DFT results

Crystal; Space group; Case; experiment; Method; Remark; Result
Gd₃YO₆(21-34) surface; R-3, #148; GdO₂ termination above Gd; -; r2SCAN meta-GGA; -; "outer atoms move out from slab middle (O) -0.11 Å; outer atoms move out from slab middle (Gd) -0.23 Å"
Mg₂Sn₃O₈; P6₃mc, #186; electrons; -; r2SCAN + SOC; -; "Seebeck coefficient at 300 K (doping 1e+18 per cm³) -342 μV/K; Seebeck coefficient at 300 K (doping 1e+19 per cm³) -159 μV/K; Seebeck coefficient at 300 K (doping 1e+20 per cm³) -43 μV/K"
Mg₅CdS₆; C2/m, #12; -; -; r2SCAN+rVV10; -; calculated band gap 2.64 eV
HfSn2F8; C2/m; -; -; r2SCAN+rVV10; -; "hole density of states mass 2.1 m_e; effective density of valence states at 300 K 7.4e+19 per cm³; distance to the next valence band 1.29 eV"
AgZn₂GaSe₄(001) surface; I-42m, #121; half a plane of Zn termination above 2 Se; -; r2SCAN meta-GGA; -; surface energy 0.46 J/m²
alpha-Nb₃Br₈; -; sheet, 1L; bulk Nb3Br8 (layer-dimerized low-temperature phase, R-3m): optical gap 0.37 eV (single crystal, FTIR transmission spectroscopy); HSE06+D3(BJ); -; calculated band gap 0.00 eV
RhZn₃; Pm-3m, #221; -; -; r2SCAN meta-GGA; -; "colour CIELAB (L*) 71; colour CIELAB (a*) 16; colour CIELAB (b*) 15; colour CIELAB (C*) 22"
LaY₃Sc₄O₁₂; Pm, #6; electrons; -; r2SCAN + SOC; -; "Seebeck coefficient at 300 K (doping 1e+18 per cm³) -643 μV/K; Seebeck coefficient at 300 K (doping 1e+19 per cm³) -445 μV/K; Seebeck coefficient at 300 K (doping 1e+20 per cm³) -253 μV/K; Seebeck coefficient at 300 K (doping 1e+21 per cm³) -99 μV/K"
BaSbF₅(100) surface; Pbcm, #57; 2 F termination above Sb, from the bulk band edges; -; r2SCAN meta-GGA; -; surface electron affinity 2.08 eV
Na4ScNp3S8; R-3m; -; -; r2SCAN meta-GGA; -; "sizes of spin moments (with spin-orbit coupling, Np) 3.48 μB; net spin moment (with spin-orbit coupling) 11.62 μB per formula unit"
NiPdTaTe3; P21/m; -; -; r2SCAN+rVV10; -; "mean Bader charge (Ni) -0.26 e; mean Bader charge (Pd) -0.33 e; mean Bader charge (Ta) 1.41 e; mean Bader charge (Te) -0.27 e"
cubic Nb₃Sn(100)/rhombohedral Al₂O₃(11-23) stack; -; -; -; r2SCAN+rVV10; -; "shortest distance across 2.09 Å; interface dipole 0.61 eV"
TiVFeCo; F-43m, #216; -; -; DFT (PBEsol); -; "elastic constant C12 171.8 GPa; elastic constant C44 71.65 GPa; largest spin moment on one atom 1.034 μB; Poisson's ratio (Hill average) 0.355; longitudinal speed of sound in a polycrystal 6.478 km/s; transverse speed of sound in a polycrystal 3.075 km/s"
c-Si; -; Sb–O defect pair (Sb_{Si}–Oᵢ); -; r2SCAN meta-GGA; -; binding energy (positive if they attract) (Sb_Si(+1) + O_i(0) → Sb_Si–O_i(+1)) -0.03 eV
Na₃As; P6₃/mmc, #194; -; -; r2SCAN meta-GGA; -; "hole mass (in the ab plane) 1.4 m_e; hole mass (along c) 5.1 m_e"
Li₁₀B₁₄O₂₅Cl₂; F23, #196; -; -; r2SCAN meta-GGA; -; "electron Frohlich coupling 4.31; electron polaron binding 395 meV; electron polaron mass 5.0 m_e; hole Frohlich coupling 9.12; mean longitudinal polar phonon 86 meV"
Eu₂GeI₆; P-31m, #162; -; -; r2SCAN+rVV10; -; shortest contact between layers 4.21 Å
Cd₃Be₂Se₄Te; R3m, #160; uniaxial [0001] strain of +1%; -; DFT (PBEsol); -; volume 24.6 Å³ per atom
CaVAsO₆; P-31c, #163; -; -; r2SCAN meta-GGA; "has imaginary modes; without LO-TO splitting"; highest zone-center phonon frequency 736 cm⁻¹
LaNiSb(0001) surface; P6₃/mmc, #194; NiSb termination above La and, on the other side, La termination above NiSb; -; r2SCAN meta-GGA; -; "mean surface energy 1.38 J/m²; mean tensile surface stress averaged over directions 1.8 N/m"
SrPdIn₄; Cmcm, #63; -; -; r2SCAN meta-GGA; -; "root mean square Fermi speed 0.81 ×10⁶ m/s; coupling weighted logarithmic mean phonon energy 8.9 meV; coupling weighted root mean square phonon energy 11 meV; lambda times mean square phonon energy 48 meV²; phonon energy below which half of lambda lies 8.8 meV; highest phonon energy 23 meV"
Ni2PtSn; P4/mmm; -; -; r2SCAN meta-GGA; -; volume 13.9 Å³ per atom
burpalite (Na₂CaZrSi₂O₇F₂); -; -; -; r2SCAN meta-GGA; -; "electrons per atom (filled shells, Zr 4d) 1.7; band centre from the valence band top (filled shells, Zr 4d) -3.38 eV; electrons per atom (filled shells, Si 3p) 0.9; band centre from the valence band top (filled shells, Si 3p) -3.74 eV; electrons per atom (filled shells, O 2p) 5.2; band centre from the valence band top (filled shells, O 2p) -2.17 eV"
Na₄OAt₂; I4/mmm, #139; -; -; r2SCAN+rVV10; -; "mean Bader charge (Na) 0.84 e; mean Bader charge (O) -1.62 e; mean Bader charge (At) -0.87 e"